First-principles data

LaYMn₂Si₂C (space group No. 8) was studied in r2SCAN meta-GGA, where its average Bader charge of La equals 1.49 e, its average Bader charge of Y equals 1.74 e, its average Bader charge of Mn equals 0.42 e, its average Bader charge of Si equals -1.17 e and its average Bader charge of C equals -1.73 e.
Within r2SCAN+U shifted to the HSE06 gap, SrVO₃ (space group No. 2) is found to have a n (λ = 589 nm, E at 39° to b) of 1.88, an index of refraction at 589 nm along a principal axis tilted 20° from a of 1.98 and a refractive index at 589 nm at 20° to the c axis of 2.06.
NaCrTiS4 (space group Cm) was studied in HSE06 hybrid DFT, where its lowest zone-centre optic mode frequency (negative when imaginary) equals 51.19 1/cm.
Within RPBE, the (111) surface of Mg2PtAu (space group P4/mmm) is found to have an Ead of H using RPBE of -0.45 eV, a CO adsorption energy using the revised PBE functional of Hammer, Hansen and Nørskov of -1.06 eV and a RPBE-calculated ΔE_ads(H) − ΔE_ads(CO) of 0.61 eV.
Within TM, WPt₂Al (space group No. 123) is found to have a computed band gap Eg of 0.0 eV.
Within DFT (PBEsol), Sr₂AuO₂I (space group No. 166) is found to have a static dielectric constant ε0 of 9.
LaRu₄P₁₂ (space group No. 204) was studied in vdW-DF3-opt2, where its volume equals 16 A^3/atom.
Within QSGW, anosovite-type Ta₃N₅ (on the r2SCAN structure) is found to have a computed smallest direct gap of 2.91 eV.
Within r2SCAN+rVV10, FeSi₈As₇S₈ (space group No. 1) is found to have a density of 3.30 g/cm3, an energy relative to competing phases of 189 meV per atom and a cohesive energy Ec of 3.98 eV/atom.
Ag₂Cr₂RhS₆ (space group No. 12) (at 300 K) was studied in r2SCAN meta-GGA (remark: metallic, and in good metals electrons carry most of the heat; the lattice part leaves out scattering by electrons, so may be too high), where its κL equals 4.1 W/(m·K), its lattice thermal conductivity κl in the absence of isotopic disorder equals 4.2 W/(m·K), its polycrystalline lattice thermal conductivity (100 nm grain size) equals 2.8 W/(m·K), its phonon thermal diffusivity Dph equals 2.2 mm²/s, its isochoric heat capacity Cv equals 1.84 MJ/(m³ K) and its anharmonic linewidth/frequency (heat-capacity-weighted, %) equals 4.4.
CoNiGe₂Si₂ (space group No. 160) (+3% biaxial strain in the (0001) plane) was studied in r2SCAN meta-GGA (remark: doubtful), where its E(ε) − E(0) equals 20.16 meV per atom.
Within r2SCAN+rVV10, C₂₀H₄₂S₂ (space group No. 2) is found to have a conduction-band density-of-states effective mass of 2.6 m0, an effective conduction band density of states (300 K) of 1e+20 cm⁻³, an E_CB2 − E_CB1 of 0.19 eV, an effective mass of a hole (m*h) of 5.7 m0, a valence-band density-of-states effective mass of 3.4 m0 and an effective density of states in the valence band at room temperature of 1.6e+20 cm⁻³.
Within PBEsol, at the ground state's structure, NaGdI₄ (space group No. 13) is found to have an estimated energy separation from the Ce³⁺ 5d state to the conduction band minimum of 0.91 eV.
Within r2SCAN meta-GGA, LaCu₂Ga (space group No. 166) is found to have a principal EFG component Vzz at the La site of -8.37 ×10²¹ V/m², an asymmetry parameter of the electric field gradient at La of 0.00, an absolute value of eQV_zz/h at the lanthanum nucleus of 41.7 MHz, a highest-frequency La NQR line of 8.93 MHz, a principal EFG component Vzz at the Cu site of 6.57 ×10²¹ V/m² and an asymmetry parameter of the electric field gradient at Cu of 0.00.
beta-AgGaO₂ (+1% biaxial strain in the (100) plane) was studied in DFT-LDA (remark: doubtful: the gap is so narrow that the bands may be inverted), where its harmonic mean of the directional hole effective masses equals 4.308 m0.
Within r2SCAN+rVV10, gamma-NH₄Br is found to have a valence-band separation Ev1 − Ev2 of 0.00 eV.
C₁₂H₉ClMnN₈ (space group No. 2) was studied in r2SCAN meta-GGA, where its minimum magnon velocity v_min equals 0.42 km/s.
Within DFT (PBEsol), CoPt6In (space group P4/mmm) (remark: not the ground state) is found to have a volume of 15 A^3/atom.
ordered Mg₀.₂₅Zn₀.₇₅Se₀.₀₆₂₅S₀.₉₃₇₅ (space group No. 160) was studied in evGW0, where its computed band gap Eg equals 4.2 eV.
Within r2SCAN+rVV10, amorphous aluminum silicon strontium oxide (Si/(Al+Si+Sr) = 0.22, Sr/(Al+Si+Sr) = 0.2) (remark: a learned potential made the glass) is found to have a high-frequency relative permittivity (ε∞) of 2.59 and a static relative permittivity of 8.29.
FeTe₃O₇Br (space group No. 14) was studied in r2SCAN+U shifted to the HSE06 gap, where its long-wavelength refractive index equals 2.11, its optical permittivity ε_opt equals 4.44, its refractive index n (λ = 589 nm) equals 2.21, its Δn (long-wavelength limit) equals 0.137, its birefringence at 589 nm equals 0.162 and its Abbe number Vd equals 14.
Within r2SCAN+U, RbFeCr2O8 (space group Pnma) is found to have a Pugh's ratio B/G of 1.48, a longitudinal speed of sound of 4.30 km/s, a transverse wave speed cT of 2.56 km/s, a mean sound velocity vm of 2.84 km/s, a T_Debye of 345 K and a minimum lattice thermal conductivity κ_min of 0.88 W/(m·K).
Within r2SCAN meta-GGA, LaFe₂Ga₂C (space group No. 123) is found to have an incompressibility of 117 GPa.
Nd₂Te₃ (space group No. 62) was studied in PBE+D3, where its a equals 12.238 Å, its b equals 4.372 Å and its lattice parameter c equals 11.806 Å. Experimentally, it has a = 12.186, b = 4.387, c = 11.869 Å (153 K, diffraction, on the paper's own axes).